{"formula": "HgC12N6H8Br2", "sg": "P-1", "xc": "r²SCAN+rVV10", "compression modulus [GPa]": 14}
{"formula": "Sr2BiAlSe5", "sg": "Cmc21", "xc": "r²SCAN shifted to the HSE06 gap with spin–orbit coupling", "refractive index for 589 nm light polarised parallel to the a-axis": 3.61, "n (E ∥ b, λ = 589 nm)": 3.43, "refractive index for 589 nm light polarised parallel to the c-axis": 3.35}
{"formula": "Ga2AlPN2", "sg": "Imm2", "xc": "PET-OMAD-S (machine-learned potential)", "lowest zone-center optical phonon frequency (negative if imaginary) [cm^-1]": 131.2}
{"formula": "La5AgTe4", "sg": "Immm", "xc": "r²SCAN+rVV10", "λ_dip (reflectance) [nm]": 570, "reflectivity at the dip [%]": 19}
{"formula": "AgAl5Te8", "sg": "P-42m", "xc": "r²SCAN with spin–orbit coupling", "remark": "The undoped crystal's own electrons and holes change the coefficient by 10 μV/K or more up to 10¹⁸ per cm³ at 900 K, and the second set's often at heavier doping and lower temperature too. Those values hang on the gap, and on giving electrons and holes the same relaxation time. r2SCAN usually makes a gap too narrow. HSE06 gives these bands a gap of 1.63 eV", "thermopower S (undoped, T = 900 K) [μV K⁻¹]": -187}
{"formula": "NaTlZrBr6", "sg": "P-31c", "xc": "r²SCAN+rVV10", "average atomic basin volume of sodium from Bader analysis [Å3]": 9.4, "average atomic basin volume of thallium from Bader analysis [Å3]": 32.6, "average atomic basin volume of zirconium from Bader analysis [Å3]": 12.8, "average atomic basin volume of bromine from Bader analysis [Å3]": 40.7}
{"formula": "Fr3Bi2Cl9", "sg": "P-3m1", "case": "neutral Cl monovacancy, site 6i at 0.17 0.83 0.66, Cl-rich", "xc": "r²SCAN+rVV10", "unrelaxed defect formation energy [eV]": 3.10, "variation of the total magnetic moment [μ_B]": 1}
{"formula": "Ti2FeRh5", "sg": "Pbam", "xc": "DFT-r2SCAN", "mean Bader effective charge Q_B of Ti [e]": 1.54, "mean Bader effective charge Q_B of Fe [e]": 0.58, "mean Bader effective charge Q_B of Rh [e]": -0.73}
{"formula": "L12 VIr3(111)/rhombohedral Al2O3(01-12) stack", "xc": "r²SCAN+rVV10", "shortest film–substrate distance [Å]": 2.00, "interfacial dipole [eV]": 1.25}
{"formula": "TmMo2O7F", "sg": "P2/c", "xc": "DFT-r2SCAN", "E_f [eV/atom]": -2.7}
{"formula": "CaS2C2O6Br6", "sg": "R-3", "xc": "rev-vdW-DF2", "E_f [eV/atom]": -1.0}
{"formula": "Hf6MnGa2", "sg": "P-62m", "xc": "r²SCAN with spin–orbit coupling", "Mn orbital moment for magnetization along [210] [μ_B]": -0.047}
{"formula": "Hf2GaSi", "sg": "P21/m", "xc": "DFT-r2SCAN", "G [GPa]": 90.5, "Young's modulus of elasticity [GPa]": 225, "Poisson ratio": 0.24, "mass per unit volume [g/cc]": 10.7, "bulk modulus (K) [GPa]": 145, "universal anisotropic index": 0.74}
{"formula": "Sr5Rh2Ag", "sg": "I4/mcm", "xc": "DFT-r2SCAN", "resistivity × MFP, worst axis [×10⁻¹⁶ Ω m²]": 35.0}
{"formula": "Ga2UCl6", "sg": "P21/c", "xc": "r²SCAN+U", "μ_0M_s [T]": 0.083}
{"formula": "amorphous Sn65Si25In10 oxide", "xc": "r²SCAN with HSE06's shift", "remark": "a learned potential made the glass", "theoretical optical band gap E_g from the Tauc plot [eV]": 2.74, "refractive index (633 nm)": 1.935}
{"formula": "Ag2MnP2S6", "sg": "C2/c", "xc": "r²SCAN+rVV10", "conduction-band effective mass [m_e]": 0.55}
{"formula": "HfZr3As2P2", "sg": "P3m1", "xc": "DFT-r2SCAN", "average interband ε₂ between 800 and 2500 nm": 34}
{"formula": "CsTbSnI6", "sg": "P312", "xc": "r²SCAN+rVV10", "conduction-band effective mass [m_e]": 2.40}
{"formula": "BeB2C2", "sg": "Pmmn", "xc": "the RPA on formation and cohesion (on r²SCAN's orbitals)", "RPA formation energy [eV/atom]": -0.19, "atomisation energy per atom within the random phase approximation (RPA) [eV/atom]": 5.90}
{"formula": "V2FePt9", "sg": "P4/mmm", "xc": "r²SCAN with spin–orbit coupling", "vanadium orbital moment m_orb for S ∥ c [μ_B]": 0.066, "V orbital magnetic moment (spin quantization axis along a) [μ_B]": 0.047}
{"formula": "MgZnO2", "sg": "Pbam", "xc": "DFT-HSE06", "theoretical smallest valence-to-conduction band separation at the same k-point [eV]": 3.74, "expt.": "MgZnO2 (alloy, P63mc): band gap = 4.5 eV (film)"}
{"formula": "Sc2SeS", "sg": "R-3m", "xc": "DFT-r2SCAN", "compression modulus [GPa]": 96}
{"formula": "MgCd3Te4", "sg": "I-42m", "xc": "r²SCAN+rVV10", "one-dimensional rms displacement of Mg atoms at 0 K [Å]": 0.064, "one-dimensional rms displacement of Cd atoms at 0 K [Å]": 0.049, "one-dimensional rms displacement of Te atoms at 0 K [Å]": 0.043}